Compound & Space group & System & expt. & Method & Remark & Result \\
\hline
Si7C & P-43m & Li substituting for Si (next to 1 C), 1 in 28 & - & GFN1-xTB (tight binding) & - & mean density of states in a window of roughly ±0.4 eV centred on EF 0.274 states/eV per atom \\
Ti8Si5Ge3 & P2/m & +4.5% biaxial strain in the (001) plane, other dimensions held & - & r2SCAN & - & mean density of states in a window of roughly ±0.4 eV centred on EF 0.578 states/eV per atom \\
BaSr2Hg3 & P-3m1 & - & - & LDA & - & mean density of states in a window of roughly ±0.4 eV centred on EF 0.646 states/eV per atom; alloy formation enthalpy from the Pm-3m parent compounds SrHg and BaHg 7.046 meV per atom \\
Cu & - & Mn_Cu, sublattice concentration 1/27 & - & PBE & - & mean density of states in a window of roughly ±0.4 eV centred on EF 0.334 states/eV per atom; spin polarization around the Fermi energy -15.89 %; net magnetic moment of the simulation cell (spin only) 3.632 μB; max. atomic spin moment ms 3.471 μB \\
hexagonal NbSi2 & - & vanadium at the niobium position, x_V = 16.7% & - & rSCAN & - & mean density of states in a window of roughly ±0.4 eV centred on EF 0.324 states/eV per atom \\
C2 Ge2 Si3 Sn1 & Pmm2 & +3% biaxial strain in the (001) plane, indexed on the ordered cell & - & PBEsol & - & mean density of states in a window of roughly ±0.4 eV centred on EF 0.234 states/eV per atom \\
Ir1 Nb1 Si1 & Pnma & - & - & PBEsol & - & mean density of states in a window of roughly ±0.4 eV centred on EF 0.394 states/eV per atom \\
Cd1 Ni2 O4 & Fd-3m & NSP calculation & - & r2SCAN & doubtful & mean density of states in a window of roughly ±0.4 eV centred on EF 0.798 states/eV per atom \\
Au3 Cu1 Sc4 & Im-3m & - & - & rSCAN & - & mean density of states in a window of roughly ±0.4 eV centred on EF 0.682 states/eV per atom \\
Cd5 Mg1 & P-62m & - & - & PBEsol & - & mean density of states in a window of roughly ±0.4 eV centred on EF 0.270 states/eV per atom; highest zone-center phonon frequency of the computed cell 203.9 cm⁻¹; mixing energy relative to Cd and Mg in the P63/mmc structure -50.13 meV per atom \\
Cr5 N6 Ta1 & P-6m2 & - & - & PBEsol & - & mean density of states in a window of roughly ±0.4 eV centred on EF 0.654 states/eV per atom \\
B1 TaC & - & - & plasma energy = 7.9 eV (fit to optical phase data) & PBEsol & - & mean density of states in a window of roughly ±0.4 eV centred on EF 0.307 states/eV per atom; Drude plasma energy ħω_p averaged over directions 8.293 eV; ρ × λ (directional average) 6.933 10⁻¹⁶ Ω m² \\
α-Pt2Si & - & - & - & PBEsol & - & mean density of states in a window of roughly ±0.4 eV centred on EF 0.276 states/eV per atom \\
Cu3 In1 S3 & R-3 & - & - & LDA & - & mean density of states in a window of roughly ±0.4 eV centred on EF 0.208 states/eV per atom \\
Ir3RuSe8 & R-3 & - & - & LDA & doubtful & mean density of states in a window of roughly ±0.4 eV centred on EF 0.615 states/eV per atom \\
NbSi5C6 & P3m1 & - & - & LDA & - & mean density of states in a window of roughly ±0.4 eV centred on EF 0.202 states/eV per atom \\
Ge11 Sn5 & Pmm2 & biaxially strained by +1.5% in the (010) plane & - & r2SCAN & - & mean density of states in a window of roughly ±0.4 eV centred on EF 0.051 states/eV per atom \\
Ir6 Nb1 V1 & Fm-3m & - & - & r2SCAN & - & mean density of states in a window of roughly ±0.4 eV centred on EF 0.490 states/eV per atom \\
O6 Ti1 Y3 & P-62m & P_O (next to 2 Ti), x_P = 16.7% & - & r2SCAN & - & mean density of states in a window of roughly ±0.4 eV centred on EF 0.001 states/eV per atom; net magnetic moment of the simulation cell (spin only) 0.001 μB; max. atomic spin moment ms 0.000 μB \\
C1 N1 Ti2 & P4/mmm & (1+1) SL & - & r2SCAN & - & mean density of states in a window of roughly ±0.4 eV centred on EF 0.299 states/eV per atom \\
Mo1 S4 Ta1 & P-6m2 & - & - & vdW-DF-C09 & doubtful & mean density of states in a window of roughly ±0.4 eV centred on EF 0.335 states/eV per atom \\
C1 Si3 & P-4m2 & - & - & LDA & - & mean density of states in a window of roughly ±0.4 eV centred on EF 0.141 states/eV per atom \\
C2 Ge1 Si3 & Cm & at 6 GPa & - & PBE & - & mean density of states in a window of roughly ±0.4 eV centred on EF 0.178 states/eV per atom \\
P1 W1 & P-6m2 & S_P, x_S = 5.56% & - & vdW-DF-C09 & - & mean density of states in a window of roughly ±0.4 eV centred on EF 0.363 states/eV per atom \\
C1 N5 Nb3 Ta3 & Cm & biaxially strained by -1.6% in the (001) plane & - & PBE & - & mean density of states in a window of roughly ±0.4 eV centred on EF 0.262 states/eV per atom \\
Nb1 S2 & - & 2D form & - & PBEsol & doubtful: the average over energy may be far from the value at the Fermi level itself, and can even change the other way & mean density of states in a window of roughly ±0.4 eV centred on EF 0.661 states/eV per atom \\
C1 Mo1 N1 Ta2 W1 & Pm & (1+1) SL & - & PBEsol & - & mean density of states in a window of roughly ±0.4 eV centred on EF 0.455 states/eV per atom \\
Hg1 Ni1 O2 & R-3m & in the unit cell of CdNiO2 & - & PBEsol & - & mean density of states in a window of roughly ±0.4 eV centred on EF 0.522 states/eV per atom; max. atomic spin moment ms 0.418 μB \\
Ag & Fm-3m & - & - & PBE & doubtful: the k-mesh, or the interpolation on it, may be too coarse & mean density of states in a window of roughly ±0.4 eV centred on EF 0.311 states/eV per atom \\
Hf1 Se2 Te2 Ti1 & P3m1 & As_Se (next to 3 Hf), x_As = 12.5% & - & PBE+D3(BJ) & - & mean density of states in a window of roughly ±0.4 eV centred on EF 0.362 states/eV per atom \\
MgBe & Pmma & - & - & PBEsol & - & mean density of states in a window of roughly ±0.4 eV centred on EF 0.240 states/eV per atom; highest zone-center phonon frequency of the computed cell 427.3 cm⁻¹ \\
Ag1 Cu2 Ni1 & I4/mmm & - & - & r2SCAN & - & mean density of states in a window of roughly ±0.4 eV centred on EF 0.496 states/eV per atom \\